vdW-DF-cx run on Tl3(OH)2Cl [C2/m] finished: volume per atom = 18.2 Å³ per atom
AM05+SOC run on zinc-blende CdTe finished: volume per atom = 34.8 Å³ per atom; vs lab value: volume 34.01 Å³/atom (diffraction)
r²SCAN run on beta-B2Mo [#166], biaxial ε∥ = +0.5%, (0001) plane finished: volume per atom = 9.2 Å³ per atom; vs lab value: unstrained B2Mo (P6/mmm): volume 8.36 Å³/atom (diffraction)
PET-OMat-S (machine-learned potential) run on Ag2CuSn [#6] finished: volume per atom = 17.9 Å³ per atom